DFT results

## wurtzite LaN (P63mc)
r2SCAN results
EFG Vzz (La): 7.32 ×10²¹ V/m²
EFG asymmetry parameter η at the La site: 0.00
absolute value of eQV_zz/h at the lanthanum nucleus: 36.5 MHz
highest pure quadrupole resonance frequency of lanthanum: 7.81 MHz
EFG Vzz (N): 0.57 ×10²¹ V/m²
EFG asymmetry parameter η at the N site: 0.00

## Na2Tm2B2TeO10 (P21/c), at 300 K
r2SCAN results
median mean free path (MFP) of heat-conducting phonons: 32 nm
median speed of heat-carrying phonons: 2.7 km s⁻¹
κ-weighted median phonon relaxation time: 9.6 ps

## Y2VO5 (P212121)
r²SCAN+U results
remark: has imaginary modes
softest phonon mode frequency (negative if unstable): -53 cm^-1
frequency of the highest phonon mode: 794 cm^-1
maximum ωLO(Γ): 786 cm^-1

## Be3Zn2Se5 (R3m)
PBEsol results
lowest zone-center optical phonon frequency (negative if imaginary): 43.76 cm^-1
mean high-frequency relative permittivity: 6.567
directionally averaged long-wavelength refractive index: 2.563
Δn (ne − no): 0.019

## PdMnLi₄O₆ (C2)
r²SCAN+U results
magnetisation μ0M: 0.34 T

## PtLa (Pnma)
r2SCAN results
La 5d partial density of states at the Fermi level per eV per La atom: 0.70
La 4f partial density of states at the Fermi level per eV per La atom: 0.065
Pt 5d partial density of states at the Fermi level per eV per Pt atom: 0.091

## K3Sc2PuS6 (C2/m)
HSE06 results
calculated lowest direct bandgap: 2.52 eV

## F-43m ZnSe(110) on Pnma Sb2S3(100)
r²SCAN+rVV10 results
W_sep: 0.254 J/m2
shortest film–substrate distance: 2.53 Å
dipole-induced potential shift at the interface: 0.950 eV

## Zr₃S (Cmcm)
r2SCAN results
G: 58.8 GPa
E: 152 GPa
Poisson's ratio: 0.29
volumetric mass density: 6.49 g/cm3
bulk modulus (K): 123 GPa
universal anisotropy index A^U: 0.33

## ZrCu₂F₈ (011) (I222), terminated by F over CuF, from the bulk band edges
HSE06 results
surface ionisation energy: 11.69 eV

## MnSr₂Cl₆ (P2₁/c)
r²SCAN+U+rVV10 results
Bader partial charge averaged over Sr sites: 1.65 e
Bader partial charge averaged over Mn sites: 1.43 e
Bader partial charge averaged over Cl sites: -0.79 e

## Hf2Zr2NbC4N (R-3m), dilute Cu solute
r2SCAN results
dissolution energy of copper: 2.64 eV
dissolution energy of copper at saturation: 2.64 eV
Cu-induced volume change per dopant atom: -0.5 Å3
change in heat of solution ΔH_sol on going from the elemental reference to saturation: 0.00 eV

## PdRaO₃ (P6₃mc), Cu replacing Pd (Cu_Pd), 1 in 6
r2SCAN results
a-axis lattice constant: 5.853 Å
c: 5.239 Å
average distance from the dopant site to its 6 nearest neighbors: 1.956 Å
change in average atomic volume: -1.999 %

## GaNiTa (F4̄3m), element: Ni
r²SCAN, harmonic results
r2SCAN rms vibrational amplitude of Ni per Cartesian direction at 298 K: 0.059 Å

## C4H16I4N2O2Pb (P21/c)
r²SCAN+rVV10 results
EFG Vzz (N): 1.44 ×10²¹ V/m²
EFG asymmetry parameter η at the N site: 0.58
absolute value of eQV_zz/h at the nitrogen nucleus: 0.710 MHz
highest pure quadrupole resonance frequency of nitrogen: 0.635 MHz
EFG Vzz (Pb): -13.2 ×10²¹ V/m²
EFG asymmetry parameter η at the Pb site: 0.17

## D019 Al₃Ti
PBEsol+DMFT results
long-time d-shell moment in the paramagnet (maximum over sites): 0.180 μB
largest instantaneous d-shell magnetic moment: 1.675 μB
quasiparticle mass enhancement factor m*/mb: 1.142

## TiVMo2O6 (R3), +1.2% biaxial strain in the (0001) plane
vdW-DF-C09 results
remark: doubtful
magnetic moment per atom: 0.10 μ_B/atom

## PaMnAgS₄ (Imma)
r2SCAN results
minimum Ag–S interatomic distance: 2.50 Å
minimum Mn–S interatomic distance: 2.56 Å
minimum Pa–S interatomic distance: 2.61 Å

## ZnCu₄Ti (F4̄3m)
r2SCAN results
N(EF): 0.26 per eV per atom

## TaPbSe₂ (P6̄m2)
r2SCAN results
mean atomic volume: 24.5 A^3/atom
experimental value: volume = 23.96 Å³/atom (diffraction)

## Mn₂₃Th₆ (Fm3̄m)
r2SCAN results
N(EF): 0.55 per eV per atom

## SnSrO₃ (Imma)
GW (G0W0 from r²SCAN) results
calculated band gap: 4.06 eV
experimental value: SnSrO3 (Pnma): optical gap = 4.1 eV (roughly, an indirect gap, at an unstated temperature)

## Zn₃Cu₇ (C2/m)
r2SCAN results
average atomic basin volume of copper from Bader analysis: 12.1 Å3
average atomic basin volume of zinc from Bader analysis: 11.9 Å3

## SrZnOS (Pnma)
r2SCAN results
G: 32.6 GPa
E: 84.0 GPa
Poisson's ratio: 0.29
volumetric mass density: 4.28 g/cm3
bulk modulus (K): 65.6 GPa
universal anisotropy index A^U: 0.74

## ReO₃F (P2/c)
r²SCAN+rVV10 results
Bader partial charge averaged over Re sites: 3.06 e
Bader partial charge averaged over O sites: -0.78 e
Bader partial charge averaged over F sites: -0.71 e

## C₁₀H₉F₂N₃O (P1̄)
HSE06 results
calculated lowest direct bandgap: 4.61 eV
calculated band gap including spin-orbit coupling: 4.61 eV

## AlY₃C₃ (Pmma)
r²SCAN+rVV10 results
formation enthalpy: -0.53 eV per atom

## KH₂PO₄ (P1̄), CB electrons
HSE06+SOC results
thermopower at 600 K for a doping level of 1e+18 cm⁻³: -499 μV/K
thermopower at 600 K for a doping level of 1e+19 cm⁻³: -303 μV/K
thermopower at 600 K for a doping level of 1e+20 cm⁻³: -128 μV/K

## Cu₃Mg₂As (R3̄m)
PBEsol results
C33: 166.8 GPa
C44: 44.66 GPa
Poisson's ratio (Voigt–Reuss–Hill average): 0.280
polycrystalline longitudinal sound velocity: 5.255 km s⁻¹
transverse sound velocity vt of the polycrystalline aggregate: 2.906 km s⁻¹
Debye temperature ΘD from the average sound velocity: 393.9 K

## β-PbO2 (P42/mnm), at 300 K
r2SCAN results
κ_lat: 13 W m-1 K-1
isotopically pure lattice thermal conductivity: 13 W m-1 K-1
phonon thermal conductivity κph in grains of size 100 nm: 9.0 W m-1 K-1
phonon thermal diffusivity Dph: 5.3 mm²/s
ρc_v: 2.40 MJ/(m³ K)
heat-capacity-weighted phonon–phonon linewidth in per cent of frequency: 1.9

## wakefieldite (VYO₄)
SOGGA results
mean high-frequency relative permittivity: 4.290
directionally averaged long-wavelength refractive index: 2.071
Δn (ne − no): 0.209
experimental value: refractive index = 1.98 (zircon type, at 589 nm, synthetic), size of the birefringence = 0.23 (tetragonal, single crystal, at 589 nm)

## La2Si2O7 (P1), Sm on La's site, site 1a at 0.06 0.53 0.48, in the growth that favours it most
r²SCAN with HSE06 band edges results
energy of defect formation with the Fermi level at the gap centre: 0.02 eV